Computed values

Task: estimate the HSE result for Br6 Cl1 S1 Ti3 (P3m1).
Answer: calculated minimum direct band gap 2.33 eV

Q: What does r²SCAN give for As3 Ca3 Pt2 (Cmcm)?
A: The CIELAB lightness L* is 71, the a* is -1, the colour coordinate b* is 1 and the CIELAB chroma is 2.

Task: estimate the r²SCAN result for Bi4 Mg1 Pd15 (P4/mmm).
Answer: ρ × λ (worst axis) 45.6 ×10⁻¹⁶ Ω m²

Q: What does r²SCAN+rVV10 give for C$_{30}$H$_{12}$F$_6$N$_2$O$_2$S$_4$ (P$\bar{1}$)?
A: The average Bader volume of C is 9.3 Å3, the average Bader volume of H is 6.0 Å3, the average Bader volume of O is 19.2 Å3, the average Bader volume of N is 16.7 Å3, the average Bader volume of S is 24.8 Å3 and the average Bader volume of F is 15.0 Å3.

Q: What does HSE06+SOC give for electrons in BiInS3 (P21/m)?
A: The thermoelectric power at 300 K and a carrier density of 1e+18 cm⁻³ is -393 μV K⁻¹, the thermoelectric power at 300 K and a carrier density of 1e+19 cm⁻³ is -205 μV K⁻¹, the thermoelectric power at 300 K and a carrier density of 1e+20 cm⁻³ is -74 μV K⁻¹ and the thermoelectric power at 300 K and a carrier density of 1e+21 cm⁻³ is -16 μV K⁻¹.

Task: estimate the r²SCAN result for Cr$_{i}$ diffusion in ordered crystalline indium gallium zinc oxide (3+ charge state, unpaired electrons: 3) (remark: r2SCAN's barrier changed by +0.41 eV from the smaller supercell to the larger, so it may not be converged in the cell's size).
Answer: migration barrier height along [0 1 0] 1.25 eV

Q: What does r²SCAN give for the point defect Vac$_{Mn}^{×}$ in Ge6 Mn6 Sc1 (P6/mmm) (under manganese-rich conditions)?
A: The ΔE$_f$ without atomic relaxation is 1.69 eV and the change in net magnetisation is 1 μ_B.

Q: What does r²SCAN give for Ca3Co2O6 (R-3c)?
A: The bulk modulus is 146 GPa.
As measured, it has a bulk modulus of 154 GPa (powder, 295 K, synchrotron XRD in a diamond anvil cell to 32 GPa).

Q: What does r²SCAN+rVV10 give for Al1 Cs1 Ge1 Se3 (Cmcm)?
A: The formation energy relative to the convex hull is 96 meV atom⁻¹, the cohesion energy is 3.70 eV atom⁻¹ and the crystal density is 4.47 g/cm^3.

Task: estimate the r²SCAN+rVV10 result for Ir1 La4 P1 Se2 (P2/m).
Answer: ħω_p (intraband, unscreened) 2.23 eV, minimum unscreened ħω_p over polarizations 1.84 eV, lowest plasmon frequency 11.70 eV, absorptance averaged over the solar spectrum in the opaque limit 67 %, VLT (10 nm film) 50 % and spectral width of the hyperbolic regime 0.11 eV

Task: estimate the r²SCAN result for Pd9PtGa2 (P4/mmm).
Answer: ε$_2$^inter(0.5 eV) 130, ε$_2$^inter(0.75 eV) 80, ε$_2$^inter(1 eV) 65, ε$_2$^inter(1.25 eV) 45, ε$_2$^inter(1.5 eV) 32 and ε$_2$^inter(2 eV) 18

Task: estimate the r²SCAN result for Mo1 N1 Na3 O3 (Pmn2$_1$).
Answer: maximum Pockels coefficient r$_{max}$ 3.39 pm/V, maximum electro-optic figure of merit n³r 17.3 pm/V and largest n³r divided by the dielectric constant along the field 3.08 pm/V

Q: What does r²SCAN+rVV10 give for Sb1 Se2 Sn1 Y4 (P2/m)?
A: The elastic tensor component C$_{11}$ is 122 GPa, the elastic tensor component C$_{12}$ is 37.4 GPa, the elastic tensor component C$_{13}$ is 46.4 GPa, the elastic tensor component C$_{22}$ is 120 GPa, the elastic tensor component C$_{23}$ is 49.7 GPa and the elastic tensor component C$_{33}$ is 111 GPa.

Task: estimate the r²SCAN result for Ag3 F8 Si1 (C222).
Answer: shortest Si–F distance 1.68 Å and shortest Ag–F distance 2.16 Å

Q: What does r²SCAN give for Ba1 O4 Sr1 Zr1 (C2/m)?
A: The formation energy per atom is -3.38 eV atom⁻¹.

Task: estimate the r²SCAN result for As3 Ga1 Na6 (P$\bar{1}$).
Answer: formation energy relative to the convex hull 0.0 meV atom⁻¹, cohesion energy 2.38 eV atom⁻¹ and crystal density 2.94 g/cm^3

Q: What does PBEsol+DMFT at 600 K with a fixed double counting give for Cr6PdGa4 (I4/mmm) (double counting: fixed, bands: pbesol, kelvin: 600)?
A: The proportion of states on the magnetic ions at the poorer edge of the DMFT band gap, defined as 0 if the gap is absent or set by a broad band is 0.00 %.

Q: What does r²SCAN give for Mo1 P1 Zr1 (P$\bar{6}$2m)?
A: The axial thermal expansivity (1/a)(da/dT) at 300 K is 5.0 ×10⁻⁶ K⁻¹, the axial thermal expansivity (1/b)(db/dT) at 300 K is 5.0 ×10⁻⁶ K⁻¹ and the c-axis CTE at 300 K is 10.4 ×10⁻⁶ K⁻¹.

Task: estimate the HSE result for the Nb1 O4 V1(110) surface (I4$_1$md) (2 O termination above NbV, from the bulk band edges).
Answer: surface ionization potential 7.26 eV

Task: estimate the r²SCAN+rVV10 result for the (100) surface of BaAl2Te4 (P4/nbm) (ending in 2 Te over BaAl2).
Answer: tensile surface stress τ averaged over in-plane directions 0.5 N/m

Q: What does r²SCAN give for bradleyite (Na$_3$Mg(CO$_3$)(PO$_4$))?
A: The elastic tensor component C$_{46}$ is 0.3 GPa.

Q: What does HSE give for Cr1 La1 O6 Te1 (P$\bar{3}$1c)?
A: The HSE06 Young's modulus is 167 GPa, the G-modulus is 64 GPa, the B$_0$ is 149.4 GPa and the G$_{min}$ is 44.1 GPa.

Q: What does HSE give for Mg1 Mn1 P1 (Pnma)?
A: The calculated E$_{gap}$ is 0.00 eV.

Q: What does r²SCAN+rVV10 give for K2TiI4Cl2 (C2/m)?
A: The formation energy per atom is -1.53 eV atom⁻¹.